Compound; Space group; Case; Method; Remark; Result; experimental value
tin monoxide; -; nanosheet, cell parameters taken from PbO; DFT (PBEsol); doubtful; direction-averaged hole mass m_h (harmonic mean) 1.815 m_0; -
Y2HgZn3; P6/mmm; -; r2SCAN+rVV10; -; "mass per unit volume 7.71 g/cc; formation energy with respect to competing phases 8 meV/atom; E_coh 2.89 eV/atom; density of states at the Fermi level 0.51 per eV per atom"; -
D03 triiron aluminide (1 1 0) surface; -; 8.0 Å thick film; DFT (PBEsol); -; net spin moment 1.59 μB per atom; -
rock-salt CaTe; Fm-3m; at 4 GPa; DFT (LDA); -; calculated minimum vertical band gap 2.321 eV; -
cubic magnesium stannide; -; -; DFT (LDA); doubtful; average DOS within approximately ±0.2 eV of the Fermi level 0.086 states/eV per atom; -
boron arsenide; No. 187; nanosheet, 2-layer; HSE06@PBE; doubtful: the k-mesh, or the interpolation on it, may be too coarse; CBM depth below vacuum 4.25 eV; -
KAgPO4; No. 15; -; DFT (r2SCAN); -; "highest magnetic moment on any atom 0.46 μB; μ_0M 0.00 T; energy of the lowest non-ferromagnetic order relative to the ferromagnetic state -10 meV per magnetic atom"; -
cubic BaFeO3; No. 221; -; r2SCAN+U+rVV10; -; "mass per unit volume 6.51 g/cc; formation energy with respect to competing phases 37 meV/atom; density of states at the Fermi level 0.15 per eV per atom"; BaFeO3 (perovskite type): density 6.303 g/cm³ (X-ray cell volume)
thallium antimony telluride; No. 2; start: r²SCAN; G0W0@r2SCAN; -; "smallest direct quasiparticle gap from G0W0 on top of r2SCAN 0.93 eV; lowest direct bandgap relative to the fundamental bandgap (one-shot GW from r2SCAN) 0.10 eV"; -
rhombohedral germanium telluride (11-20) surface; -; 10.4 Å thick film; DFT (PBEsol); -; surface ionisation energy 4.78 eV; -
Na3LuF6; No. 146; -; DFT (r2SCAN); -; high-frequency relative permittivity 1.93; -
InBP2; R-3m; -; MACE-MPA-0 (machine-learned potential); -; lowest zone-centre optic mode frequency (negative when imaginary) -305.7 cm^-1; -
Ba2Pd2In (1 1 1) surface; No. 43; another termination; DFT (r2SCAN); -; specific surface energy 0.64 J m-2; -
cubic Laves phase LuAl2; No. 227; -; DFT (PBEsol); -; "mass per unit volume 6.733 g/cc; average distance from each atom to its closest neighbor 2.869 Å; lattice constant a 7.673 Å; mean distance between the aluminum site and the 6 closest atoms 2.713 Å"; density 6.552 g/cm³ (X-ray density), a = 7.744 Å (powder XRD)
AgI; Fm-3m; -; r2SCAN+rVV10; -; heat of formation -0.26 eV/atom; AgI (hexagonal, P63mc): formation enthalpy -14.9 kcal/mol
ScAlN2; No. 160; -; PET-OMAD-S (machine-learned potential); -; "C44 41.86 GPa; VRH Poisson's ratio 0.327; polycrystalline longitudinal sound velocity 8.585 km/s; speed of sound (shear waves, polycrystal) 4.351 km/s; θ_D^el 628.5 K"; -
NiV3S6; No. 2; -; DFT (r2SCAN); -; net spin moment 0.30 μB per atom; -
CaAgAs; No. 194; cell parameters taken from CaAuAs; DFT (r2SCAN); without LO-TO splitting; highest phonon wavenumber at q = 0 (without LO–TO splitting) 230 cm^-1; -
LaCu; No. 62; -; DFT (r2SCAN); -; atomic volume 24.6 Å³/atom; -
BSb; F-43m; -; MS2; -; direction-averaged hole mass m_h (harmonic mean) 0.221 m_0; -
M-europium orthotantalate; -; -; the free ion's multiplets; -; μ_eff (free f ion, 300 K) 3.1 μB; -
alpha-Zr; P63/mmc; +1% biaxial strain in the (0001) plane; DFT (PBEsol); -; "phonon-induced electrical resistivity parallel to the basal plane at room temperature 53.15 micro-ohm cm; phonon contribution to the c-axis resistivity at room temperature 45.41 micro-ohm cm; electron mean free path at room temperature 3.117 nm"; unstrained Zr (hcp, P63/mmc): resistivity 42.4 μΩ cm, resistivity 42.1 μΩ cm
1T-HfSe2; P-3m1; sheet, 3 layers; PBE+D3(BJ); -; cleavage energy 0.47 J m-2; -
cesium tin fluoride; No. 198; -; DFT (PBE); -; calculated band gap 4.42 eV; -
N5S5Cl; No. 15; -; r2SCAN+D4; -; atomic volume 18.3 Å³/atom; -
Ba4FeO5; No. 63; -; r2SCAN+U; -; mass per unit volume 5.77 g/cc; -
LiF; Fm-3m; +1.5% uniaxial strain along [001]; DFT (PBEsol); without LO-TO splitting; highest phonon wavenumber at q = 0 (without LO–TO splitting) 315 cm^-1; unstrained LiF (Fm-3m): highest zone-centre phonon 305.2 cm⁻¹
RbS2; No. 5; -; r2SCAN+rVV10; -; "mass per unit volume 2.80 g/cc; E_coh 3.12 eV/atom"; -
cesium hexafluorosilicate; No. 225; -; DFT (PBE); -; atomic volume 20.3 Å³/atom; volume 19.52 Å³/atom (diffraction)
BiPtNbO5; No. 6; -; r2SCAN+rVV10; -; heat of formation -1.75 eV/atom; -
W2Ni6Be3; No. 139; -; DFT (r2SCAN); -; "mass per unit volume 10.78 g/cc; formation energy with respect to competing phases 61 meV/atom; E_coh 5.24 eV/atom; density of states at the Fermi level 0.57 per eV per atom"; -
LiCrW2O8; No. 3; -; DFT (r2SCAN); -; heat of formation -2.38 eV/atom; -